Calculated properties

Compound; Space group; System; Theory; Volume [Å³ per atom]; experiment
Pb8S5SeTe2; P2/m; +3% uniaxial strain along [001]; HSE06; 29.1; -
Al4GaPAs4; Imm2; under an applied pressure of 3 GPa; HSE06; 21.6; -
VCaCl4; C2/m; -; r²SCAN+U+rVV10; 24.5; -
AlMgBO4; P1; -; r2SCAN; 8.6; AlMgBO4 (Pnma): volume = 8.66 Å³/atom (diffraction)